Computed values

r2SCAN meta-GGA gives Ba₂Ag₂SeSF₂ (space group P4mm) a highest mode slope of 5.6 cm-1/GPa, a highest mode Gruneisen parameter of 1.10, a least Gruneisen parameter of modes from 50 cm-1 of 1.1 and a bulk modulus of 55 GPa. GAM gives ordered Cd₀.₇₅Hg₀.₂₅Se₀.₆₂₅Te₀.₃₇₅ (space group P3m1) a formation energy of -0.4 eV/atom. EAM (force field) predicts that CoPt₃Al₄ intermetallic (space group Im3̄m) has a highest zone-centre vibration of the computed cell of 287.2 cm⁻¹ and an energy of mixing from CoAl and PtAl in the Pm-3m structure of 9.425 meV/atom. r²SCAN+rVV10 predicts that amorphous Sn40Ga36Al24 oxide (remark: a learned potential made the glass) has an electronic dielectric constant of 3.71 and a static dielectric constant of 13.4. In the lab, SrZrO3 (Pnma) shows a linear thermal expansion coefficient of 10.9 10⁻⁶/K (mean value) and a linear thermal expansion coefficient of 12.09 10⁻⁶/K (orthorhombic perovskite, along c, 295 to 953 K, high-temperature powder XRD). r2SCAN meta-GGA gives SrZrO3 (space group Pnma) a thermal expansion at 300 K (a) of 1.5 ppm/K, a thermal expansion at 300 K (b) of 10.4 ppm/K and a thermal expansion at 300 K (c) of 12.6 ppm/K. r²SCAN+rVV10 with HSE06 band edges gives O vacancy in kermesite (Sb2OS2) (space group P-1) (site 2i at 0.07 0.91 0.07, in the growth that favours it most) (remark: further charges may be stable) a formation energy with Fermi level at valence band top (charge +2) of -1.87 eV and a formation energy with Fermi level at valence band top (charge 0) of 1.61 eV. In experiments on Eu2Si2O7 (type B (triclinic), P-1), the density is 5.54 g/cm³ (powder, 293 K, pycnometer). r2SCAN meta-GGA predicts that Eu2Si2O7 (space group P21/c) has an energy above hull of 17 meV/atom, a cohesive energy of 6.21 eV/atom and a density of 5.90 g/cm³. r²SCAN+rVV10 with HSE06 band edges predicts that P42/mnm IrO2(100) on Cmc21 ZrGeTe4(010) (remark: this method failed a lab check: a barrier's change between two metals on one substrate) has an electron barrier of 0.57 eV and a hole barrier of 0.07 eV. r²SCAN+rVV10 gives C₆H₈Cl₂CuN₂ (space group C2/m) a mean Bader basin volume (N) of 12.0 Å³, a mean Bader basin volume (H) of 5.6 Å³, a mean Bader basin volume (Cu) of 10.8 Å³, a mean Bader basin volume (C) of 9.0 Å³ and a mean Bader basin volume (Cl) of 29.8 Å³. optPBE-vdW predicts that thortveitite-type manganese(II) diarsenate (spins alternating (100) planes) has a largest spin moment on one atom of 4.462 μB. r2SCAN meta-GGA gives ScSnF₅ (scandium tin fluoride) (space group Immm) a bulk modulus of 70 GPa. r2SCAN meta-GGA gives CuAu₈Ga₂ intermetallic (space group C2/m) a width of hyperbolic range of 0.00 eV and a mean interband ε2 from 800 to 2500 nm of 39. r²SCAN shifted to the HSE06 gap gives NaCrSe₂ (sodium chromium selenide) (space group R3̄m) a computed onset above band gap of 0.65 eV, an onset of direct absorption at 10 per μm of 2.30 eV, a direct absorption at 589 nm of 2.4 per μm and an efficiency of an ideal solar cell 0.5 μm thick by direct absorption of 13.1 %. r2SCAN meta-GGA gives ScNb₃O₆ (scandium niobium oxide) (space group P6̄2m) a bulk modulus of 180 GPa. r2SCAN meta-GGA gives MgZrPtAg intermetallic (space group F4̄3m) a unscreened plasma energy of free electrons of 4.56 eV, a lowest plasmon of 12.63 eV, a plasmonic quality −ε1/ε2 at 633 nm of 0.08, a sunlight absorbed by an opaque piece of 43 %, a daylight through a 10 nm film of 31 % and a mean interband ε2 from 800 to 2500 nm of 29. HSE06 with spin–orbit coupling predicts that electrons as charge carriers in ordered Na₀.₅Li₁.₅Si₃ (space group Pnma) has a Seebeck coefficient at 300 K (doping 1e+18 per cm³) of -588 μV/K, a Seebeck coefficient at 300 K (doping 1e+19 per cm³) of -391 μV/K, a Seebeck coefficient at 300 K (doping 1e+20 per cm³) of -198 μV/K and a Seebeck coefficient at 300 K (doping 1e+21 per cm³) of -42 μV/K.